Computed values

| compound | symmetry | system | measured | theory | remark | VBM depth below vacuum [eV] |
|---|---|---|---|---|---|---|
| AlNdCaO4 | Cmcm | (010) surface | - | r2SCAN+rVV10 | 4f levels left out | 4.76 |
| PtK2Te2 | Immm | (010) surface, Te termination above K2Pt, from the bulk band edges | - | DFT-HSE06 | - | 5.23 |
| S4N2 | P4_2nm | (100) surface | - | DFT-r2SCAN | - | 5.54 |
| CdAs2 | I4_122 | (211) surface, a half layer of Cd termination above As, from the bulk band edges | - | r2SCAN+rVV10 | - | 4.86 |
| C8H10Cl2MnN4O2 | C2/c | (100) surface, H termination above C, from the bulk band edges | - | r2SCAN+rVV10 | - | 4.38 |
| ordered In1.5Ga0.5O3 | Ia-3 | (111) surface | - | r2SCAN+rVV10 | - | 6.43 |
| Li3KGeO4 | P-1 | (001) surface, O termination above O and Li, from the bulk band edges | - | DFT-HSE06 | - | 6.88 |
| Sr3P4 | Fdd2 | (100) surface, ending in P over P and 3 Sr, from the bulk band edges | - | r2SCAN+rVV10 | - | 3.68 |
| Bi2Si2O7 | C2/m | (110) surface, O termination above O and Bi, from the bulk band edges | - | DFT-r2SCAN | - | 6.55 |
| triclinic Ca5As3O12F apatite | - | (100) surface, a half layer of Ca termination above O, from the bulk band edges | - | DFT-r2SCAN | - | 6.81 |
| BaF4 | P2_1/m | (011) surface, a half layer of F termination above a half layer of F and F, from the bulk band edges | - | DFT-r2SCAN | - | 8.94 |
| ZnVO3 | Cmcm | (010) surface, 20.3 Å film | - | HSEsol | - | 7.04 |
| CuAlTeSe | I212121 | (011) surface, ending in Cu over Se, from the bulk band edges | - | DFT-HSE06 | - | 5.58 |
| InAgSiTe4 | I-4 | (100) surface | - | r2SCAN+rVV10 | - | 5.46 |
| InSbSe3 | - | sheet | - | HISS | - | 5.73 |
| CdCu2GeSe2S2 | C2 | (100) surface, a half layer of Cu termination above SeS, from the bulk band edges | - | DFT-HSE06 | - | 5.37 |
| zinc-blende ZnS | F-43m | (100) surface, ending in half a plane of Zn over S, from the bulk band edges | ZnS (F-43m): surface ionisation energy 7.5 eV ((110) face, photoemission) | DFT-HSE06 | - | 6.22 |
| skutterudite Rh2Ge3Se3 | - | (11-20) surface, Ge termination above Ge2Se2, from the bulk band edges | - | DFT-HSE06 | - | 4.77 |
| ZnPbSe2 | - | sheet | - | DFT (LDA) | doubtful | 3.48 |
| Fe2K4O5 | P2_1/c | (011) surface, O termination above K, from the bulk band edges | - | r2SCAN+U | - | 3.49 |
| Sr6ZrO8 | Fm-3m | (210) surface, ending in ZrO2 (out of Sr2ZrO2) over O, from the bulk band edges | - | DFT-HSE06 | - | 5.70 |
| orthorhombic HfCaO3 | Pnma | (001) surface | - | DFT-r2SCAN | - | 6.13 |
| alpha-TeVO4 | P2_1/c | (001) surface, 6.0 Å slab | - | optPBE-vdW | - | 4.72 |
| ordered Sn0.25Ge0.75 | Cmcm | (001) surface, 4.2 Å film with H-terminated surfaces | - | DFT-r2SCAN | - | 5.03 |
| Ag2Al2Se3S | C2 | (110) surface, ending in Se over Al, from the bulk band edges | - | DFT-r2SCAN | - | 6.18 |
| ordered Mg0.5Hg0.5SnP2 | I-4 | (100) surface | - | DFT-r2SCAN | - | 5.28 |
| MoF3 | R-3c | (01-12) surface, a half layer of F termination above F and Mo, from the bulk band edges | - | DFT-HSE06 | - | 6.97 |
| PaCs2F7 | C2/c | (20-1) surface, F termination above F, from the bulk band edges | - | DFT-HSE06 | - | 9.70 |
| Ca6Te5Se | C2/m | (131) surface, Ca6Te5Se termination above Ca6Te5Se, from the bulk band edges | - | DFT-HSE06 | - | 4.92 |
| VMgLa2O6 | R-3 | (0001) surface, LaO3 termination above V, from the bulk band edges | - | r2SCAN+U | - | 3.72 |
| PoHgSe2 | C2/m | sheet, layer count 3 | - | revTPSS | - | 4.91 |
| HPbOI | - | sheet | - | r2SCAN+rVV10 | - | 5.96 |